First-principles data

With DFT (r2SCAN), we obtain for NaLi2Np3Se6 [C2/m] a magnetic moment per atom of 0.33 Bohr magnetons per atom.
With DFT (r2SCAN), we obtain for GdCoC [P42/mmc] an imaginary part of the interband dielectric function at 3 eV of 11 and an imaginary part of the interband dielectric function at 5 eV of 5.4.
With DFT (PBEsol), we obtain for TiNi5 [Cmmm] a calculated Eg of 0.00 eV.
Calculations on Na2CuSbS3 [P21/c] with DFT (r2SCAN) yield an average on-site harmonic force constant for sodium of 28 N/m, an average on-site harmonic force constant for copper of 68 N/m, an average on-site harmonic force constant for antimony of 181 N/m and an average on-site harmonic force constant for sulfur of 105 N/m.
With r2SCAN+U, we obtain for RaSrMnAmO6 [F-43m] a valence-band separation Ev1 − Ev2 within the VBM spin channel of 0.41 eV.
With a dielectric-dependent hybrid+SOC, we obtain for the interface of β-Al0.75Ga1.25O3 with β-Ga2O3, pseudomorphic on β-Al0.25Ga1.75O3(010) (remark: this method failed a lab check: barrier for holes) a band offset VBM(first layer) − VBM(second layer) of 0.024 eV.
With r2SCAN+D3(BJ)-ATM, we obtain for SrAlSiO4F [C2/c] a static dielectric constant κ of 8.7.
With r2SCAN+U, we obtain for Co2Ti3P6TeO24 [R3] an absolute local spin moment on Co including SOC of 2.56 Bohr magnetons and a net spin moment μS from a spin-orbit calculation of 4.00 μB per formula unit.
Calculations on Al substituting for Sn (site 2 of 2) in Zr2Sn3S10 [P-3m1] (1 in 9) with SevenNet-0+D3(BJ) (machine-learned potential) yield a substitution energy of -1.00 eV.
With DFT (r2SCAN), we obtain for TiTaAlC [P63mc] a shear modulus of elasticity of 134 GPa, a Young's modulus of elasticity of 321 GPa, a Poisson's ratio of 0.20, a density of 7.94 g/cm^3, an inverse volume compressibility of 178 GPa and a Ranganathan–Ostoja-Starzewski anisotropy index of 0.06.
Calculations on C8H12N2O5 [P-1] with r2SCAN+rVV10 shifted to the HSE06 gap yield a static refractive index n(0) of 1.59, an electronic part of the relative permittivity (εel) of 2.54, a real part of the complex refractive index at 589 nm of 1.61, a birefringence Δn at long wavelengths of 0.144, a birefringence Δn at 589 nm of 0.151 and an Abbe's number of 59.
Calculations on a neutral Zr-site vacancy (next to 4 Cu and 3 P) in Zr2CuP [Amm2] (28-atom supercell, elemental reference states) with DFT (r2SCAN) yield an energy of formation of 3.54 eV.
With DFT (r2SCAN), we obtain for AlRhO3 [R3m] a bulk elastic modulus of 244 GPa.
With DFT (r2SCAN), we obtain for SbO2 [Pna21] a shear modulus of elasticity of 72.6 GPa, a Young's modulus of elasticity of 178 GPa, a Poisson's ratio of 0.22, a density of 6.53 g/cm^3, an inverse volume compressibility of 106 GPa and a Ranganathan–Ostoja-Starzewski anisotropy index of 0.35. In experiments on SbO2 (Pna21), the density is 6.64 g/cm³ (cervantite) and the bulk modulus is 143 GPa (α).
Calculations on NiIrSi2 [Pmm2] with DFT (r2SCAN) yield a Re εr at 633 nm wavelength of 13 and a dielectric loss factor ε″ at 633 nm wavelength of 15.
With DFT (r2SCAN), we obtain for MoCo2Ge3 [Pmc21] an avg. Bader vol. (Mo) of 15.1 Å³, an avg. Bader vol. (Co) of 12.1 Å³ and an avg. Bader vol. (Ge) of 15.3 Å³.
With r2SCAN+SOC, we obtain for holes in TaNiP [Pnma] (remark: The undoped crystal's own electrons and holes change the coefficient by 10 μV/K or more up to 10²¹ per cm³ at 300 K, up to 10²¹ at 600 K and up to 10²¹ at 900 K, and the second set's often at heavier doping and lower temperature too. Those values hang on the overlap, and on giving electrons and holes the same relaxation time. r2SCAN can close a real gap. HSE06 gives these bands no gap) a thermoelectric power at 600 K and a carrier density of 1e+18 cm⁻³ of 13 uV/K, a thermoelectric power at 600 K and a carrier density of 1e+19 cm⁻³ of 14 uV/K, a thermoelectric power at 600 K and a carrier density of 1e+20 cm⁻³ of 20 uV/K and a thermoelectric power at 600 K and a carrier density of 1e+21 cm⁻³ of 55 uV/K.
Calculations on Ra2PrNbO6 [C2/m] with hybrid DFT (HSE06) (remark: 4f levels left out) yield a calculated minimum direct band gap of 4.43 eV, a calculated band gap including spin-orbit coupling of 4.41 eV and a calculated lowest direct energy gap with spin–orbit effects of 4.43 eV.
With r2SCAN+SOC, we obtain for holes in ErBi2O4Cl [P4/mmm] a thermoelectric power at 300 K and a carrier density of 1e+18 cm⁻³ of 578 uV/K, a thermoelectric power at 300 K and a carrier density of 1e+19 cm⁻³ of 381 uV/K, a thermoelectric power at 300 K and a carrier density of 1e+20 cm⁻³ of 194 uV/K and a thermoelectric power at 300 K and a carrier density of 1e+21 cm⁻³ of 79 uV/K.
With PBEsol+DMFT at 600 K with a fixed double counting, we obtain for Ti2Sn [P63/mmc] a minimum of the magnetic-ion character at the VBM and at the CBM (DMFT, 0 if gapless or if the gap is set by a wide band) of 0.00 %.
Calculations on the rhombohedral Sb(0001)/trigonal La2O3(0001) interface with r2SCAN+rVV10 with HSE06 band edges (remark: this method failed a lab check: a barrier's change between two metals on one substrate) yield an electron injection barrier of 3.24 eV and a hole injection barrier of 2.04 eV.
With DFT (r2SCAN), we obtain for ZnH2C4O4 [C2/c] a bulk elastic modulus of 16 GPa.
Calculations on Li3AgU2Te6 [C2/m] with r2SCAN+rVV10 yield an absolute local spin moment on U including SOC of 2.08 Bohr magnetons.
With DFT (r2SCAN), we obtain for Nb3Mn8Ir [P3m1] a N(EF) including spin-orbit coupling of 0.71 per eV per atom and a cohesive energy Ec including the spin-orbit interaction of 4.37 eV atom⁻¹.
With MEAM (force field), we obtain for CaF2-type platinum dialuminide an average volume per atom of 17.6 Å^3/atom. Measurements on it find a volume of 17.20 Å³/atom (diffraction).
Calculations on V5B2P [I4/mcm] with DFT (r2SCAN) yield a color coordinate L* of 78, a CIELAB a* of 1, a yellowness (b*) of 3 and a C* value in CIELAB color space of 3.
Calculations on CsSn [P-43n] with DFT (r2SCAN) yield a Cs 5p electron count per atom (filled states) of 6.0, a DOS-weighted average of E − E_VBM over occupied Cs 5p states of -9.79 eV, a Sn 5s electron count per atom (filled states) of 1.6, a DOS-weighted average of E − E_VBM over occupied Sn 5s states of -5.97 eV, a Sn 5p electron count per atom (filled states) of 3.0 and a DOS-weighted average of E − E_VBM over occupied Sn 5p states of -1.14 eV.
Calculations on Sr3Pd2P4 [C2/m] with DFT (r2SCAN) yield a smallest phosphorus–phosphorus separation d_min of 2.26 Å, a nearest-neighbour Pd–P distance of 2.35 Å and a nearest-neighbour Sr–P distance of 3.19 Å.
Calculations on a Be-site vacancy in K4BeP2 [R-3m] with r2SCAN+rVV10 with HSE06 band edges yield a ZPL energy for hole capture by the 0 charge state of 1.00 eV, a relaxation energy E_rel (hole capture, initial charge 0) of 0.55 eV, an average vibrational quantum for hole capture by a center of charge 0 of 28 meV, a Huang–Rhys factor (lower bound) for hole capture in the 0 charge state of 19.9, a classical barrier for nonradiative hole capture in charge state 0 of 0.09 eV and a PL peak position for radiative hole capture by the 0 charge state of 0.45 eV.
Calculations on Fe on Cd's site in Cd4SeS3 [Pmn21] (site 4b at 0.24 0.66 0.98) with r2SCAN+rVV10 with HSE06 band edges yield a ZPL energy for hole capture by the 0 charge state of 1.08 eV, a relaxation energy E_rel (hole capture, initial charge 0) of 0.24 eV, an average vibrational quantum for hole capture by a center of charge 0 of 32 meV, a Huang–Rhys factor (lower bound) for hole capture in the 0 charge state of 7.6, a classical barrier for nonradiative hole capture in charge state 0 of 0.73 eV and a PL peak position for radiative hole capture by the 0 charge state of 0.84 eV.
Calculations on La2Ni5Cu12 [R-3m] with DFT (r2SCAN) yield a g(EF) of 0.44 per eV per atom.
Calculations on Ba2(TeO2)(TeO3) [Pm] with DFT (r2SCAN) yield an electron density-of-states effective mass of 2.6 mₑ, an effective density of states for electrons at T = 300 K of 1.1e+20 per cm³, an energy separation between the two lowest conduction bands of 1.58 eV, a hole eff. mass of 1.1 mₑ, a density of states effective mass of holes of 1.7 mₑ and a valence band effective density of states Nv at 300 K of 5.8e+19 per cm³.